DFT results

[HSE03] Sn5S2Se2Te [R3m], +2.4% biaxial (10-10) strain at constant perpendicular cell length (remark: doubtful: the cells may differ in a second way, such as a distortion that only some of them made, so their differences needn't come from the stated change): computed Eg^dir = 0.402 eV, total energy per atom referenced to zero strain = 7.498 meV/atom
[TASK] InGa3Al2As6 [Pmm2], at the lattice parameters of InGa3Al2P6: computed Eg^dir = 1.919 eV
[DFT-LDA] C20H10I8O4 [P-1]: computed Eg^dir = 1.750 eV
[DFT-LDA] BeMg2O3 [Imm2]: computed Eg^dir = 4.101 eV
[DD-r²SCANH] BeZn2Se2Te [P3m1], +0.75% biaxial strain in the (10-10) plane: computed Eg^dir = 1.837 eV
[HSE06 hybrid DFT] ScInAl2N4 [P2/m], +2% biaxial (001) strain at constant perpendicular cell length: computed Eg^dir = 3.121 eV
[GW (G₀W₀@HSE06)] GaAl3SbAs3 [R3m]: computed Eg^dir = 1.763 eV
[HSE06 hybrid DFT] Al3PSb2 [P3m1]: computed Eg^dir = 1.003 eV
[r²SCANh] orthorhombic SnSe [Pnma], sheared by +4.5% between the [010] and [100] axes: computed Eg^dir = 1.566 eV; vs experimental value: unstrained SnSe (orthorhombic layered Pmcn, Pnma): smallest direct gap 1.05 eV (300 K, polarised white-light reflection/transmission)
[HSE06 hybrid DFT] Ba2GaTaO6 [Fm-3m]: computed Eg^dir = 5.524 eV
[HSE06+D3(BJ)] C7H4Br2Se [P2_1/m]: computed Eg^dir = 1.849 eV
[DFT-LDA] Hg3Bi2S2Cl8 [C2/m], +0.8% biaxial strain in the (100) plane: computed Eg^dir = 2.964 eV; vs experimental value: unstrained Hg3Bi2S2Cl8 (C2/m): optical gap 3.26 eV (at an unstated temperature, by optical measurement)
[HSE03+SOC] K5AuO2Se [P4/mmm]: computed Eg^dir = 2.408 eV, hole effective mass (harmonic mean over directions) = 2.184 mₑ, isotropic shear modulus μ (Hill approximation) = 12.17 GPa, VRH-averaged elastic modulus E = 31.53 GPa, second-order elastic constant C11 = 46.75 GPa, second-order elastic constant C12 = 8.15 GPa
[HSE06 hybrid DFT] BaAs2B2O7 [R32]: computed Eg^dir = 5.426 eV
[r²SCAN+SOC] BaSiF6 [R-3m], +1% uniaxial deformation along [0001]: computed Eg^dir = 8.734 eV
[N12-SX] NaHg2GaS4 [I-42m]: computed Eg^dir = 1.794 eV
[mBEEF] β-InSe, +1% uniaxial deformation along [1-100]: computed Eg^dir = 0.939 eV; vs experimental value: unstrained InSe (P63/mmc): band gap 1.28 eV
[DD-r²SCANH] MgSc2SnO6 [R3], at 8 GPa: computed Eg^dir = 7.095 eV
[DFT (PBEsol)] Li3ClI2 [Imm2], biaxial ε∥ = -1.5%, (001) plane: computed Eg^dir = 4.097 eV
[SOGGA11-X] BSb [P4_2/mnm], sheared by +2.4% between the [110] and [001] axes: computed Eg^dir = 2.949 eV
[HSE06+D3] dimorphite (As4S3): computed Eg^dir = 2.970 eV
[DD-RSH-CAM] BaSrHf2O6 [R3]: computed Eg^dir = 7.606 eV
[r²SCAN+rVV10] RaS2 [C2/c], biaxial ε∥ = +1.6%, (001) plane: computed Eg^dir = 2.139 eV
[HSE06 hybrid DFT] LuGaO3 [R32]: computed Eg^dir = 5.045 eV, hole effective mass (harmonic mean over directions) = 1.787 mₑ
[GW (G₀W₀@PBE)] SrTiN2 [P4/nmm]: computed Eg^dir = 1.961 eV; vs experimental value: band gap 1.63 eV (polycrystal, optical absorption edge)
[HSE06 hybrid DFT] Ag2HgGeS3Te [Cm], +3% biaxial strain in the (001) plane: computed Eg^dir = 0.818 eV, total energy per atom referenced to zero strain = 6.596 meV/atom, mean in-plane normal stress in the tension-positive convention = 1.400 GPa
[HSE06 hybrid DFT] InGa3Al2N6 [Cm]: computed Eg^dir = 2.820 eV
[DD-RSH-CAM] SrMg2TeO6 [R-3], under 7.5 GPa pressure: computed Eg^dir = 7.819 eV
[LC-ωPBE] ScAlN2 [P-4m2]: computed Eg^dir = 9.489 eV
[r²SCAN50] TiS3 [P2_1/m], sheared by +1.5% between the [010] and [001] axes: computed Eg^dir = 3.555 eV; vs experimental value: unstrained TiS3 (P21/m): band gap 1.0 eV
[HSE12s+SOC] Ca4Mg2Sb3As [Cm]: computed Eg^dir = 1.589 eV
[DFT (PBEsol)] Li2HgSnS2Te2 [C2], sheared by +1.8% between the [010] and [001] axes: computed Eg^dir = 1.032 eV